DFT results

formula	space group	case	theory	volume per atom [Å^3/atom]	experiment
Rb3AuGe4	Pmmn, No. 59	-	HSE06 hybrid DFT	33.9	volume = 32.68 Å³/atom (diffraction)
B2 MgAg	Pm-3m	-	r2SCAN meta-GGA	18.0	volume = 18.00 Å³/atom (diffraction)
Co2AgPd2Si5	P4mm, No. 99	-	DFT (PBEsol)	13.0	-
TiWMoAl	F-43m, No. 216	-	DFT-LDA	14.9	-
Cs4SnSeCl4	P21/m, No. 11	-	r2SCAN+rVV10	38.7	-
germanium oxide	I-4m2, No. 119	-	HSE06 hybrid DFT	17.6	GeO2 (P42/mnm): volume = 9.22 Å³/atom (diffraction)
thallium tetracyanoborate	I41/a, No. 88	-	r2SCAN+rVV10	16.9	-
ordered Hf0.5Zr0.5N	P63/mmc, No. 194	-	r2SCAN meta-GGA	11.9	-
RbAg2NbS4	C2, No. 5	-	r2SCAN+rVV10	27.6	-
SrAg2As2	I4/mmm, No. 139	-	r2SCAN meta-GGA	22.2	-
Be4ReN5	P21, No. 4	-	r2SCAN meta-GGA	8.8	-
ordered Mg0.75Cd0.25Se	P-43m, No. 215	-	rev-vdW-DF2	27.8	-
BaCeNCl3	Ima2	+2.4% biaxial strain in the (001) plane	DFT (PBE)	27.8	-
rock-salt scandium monosulphide	Fm-3m, No. 225	-	TPSS	17.7	volume = 17.23 Å³/atom (diffraction)
boric oxide	I-42d, No. 122	-	HSE06 hybrid DFT	21.4	B2O3 (P3121): volume = 9.05 Å³/atom (diffraction)
3C-SiC	F-43m	-	DFT (PBEsol)	10.4	volume = 10.35 Å³/atom (diffraction)
La2CuScO6	P21/c, No. 14	-	r2SCAN meta-GGA	12.5	-
NaICl4	I4/mcm	-	r2SCAN+rVV10	27.0	-
TaSiC2	P-4m2, No. 115	-	MACE-MPA-0 (machine-learned potential)	12.1	-
3R-tungsten disulphide	-	-	rev-vdW-DF2	18.1	volume = 17.74 Å³/atom (diffraction)
CsBeB3N4	P63/mmc, No. 194	-	r2SCAN meta-GGA	15.4	-
Mg2TiSiO6	R3, No. 146	-	rigid-ion Morse (force field)	9.9	-
ScAlN2	P3m1	-	PET-MAD-S 1.6+D3(BJ) (machine-learned potential)	12.3	-
famatinite Cu3SbS4	I-42m	-	r2SCAN meta-GGA	19.4	volume = 19.49 Å³/atom (diffraction)